At the r2SCANh level, Zn2CaK2Te4 (space group C2/m) shows a computed direct gap Eg,dir of 2.228 eV.
At the HSE03 level, W2ZnLa2Ba2O12 (space group R-3) shows a computed direct gap Eg,dir of 4.534 eV. Measurements on W2ZnLa2Ba2O12 (R-3) find a band gap of 3.75 eV (powder, diffuse reflectance).
According to rev-vdW-DF2, Sr4GeTeI2 (space group P2/m) (remark: doubtful: the gap is so narrow that the bands may be crossed or inverted) has a computed direct gap Eg,dir of 0.086 eV.
According to mTASK, AgCuCdSiTe4 (space group I-4) has a computed direct gap Eg,dir of 1.239 eV.
According to SCAN+rVV10, MgNaCsO2 (space group C2/c) has a computed direct gap Eg,dir of 3.798 eV.
According to hybrid DFT (HSE06), Mg3HgS4 (space group P-43m) (at 2 GPa) has a computed direct gap Eg,dir of 3.105 eV.
According to r2SCANh+SOC, CuGeNO (space group Pmmn) has a computed direct gap Eg,dir of 1.085 eV.
According to mBEEF, InGa5Al2As8 (space group C2) (at 3 GPa) has a computed direct gap Eg,dir of 1.271 eV.
At the hybrid DFT (HSE06) level, Zn5Mg2Se2Te5 (space group R3m) shows a computed direct gap Eg,dir of 1.535 eV.
According to r2SCAN+rVV10, chromium disilicide (CrSi2) (space group Fddd) (remark: doubtful: the gap is so narrow that the bands may be crossed or inverted) has a computed direct gap Eg,dir of 0.589 eV. As measured, CrSi2 (P6222) has a smallest direct gap of 0.67 eV (optical absorption).
According to GW (G0W0@HSE06), MoW2Se6 (space group P-6m2) has a computed direct gap Eg,dir of 2.079 eV.
According to MGGAC, YScLi2Se4 (space group P2/m) has a computed direct gap Eg,dir of 2.135 eV.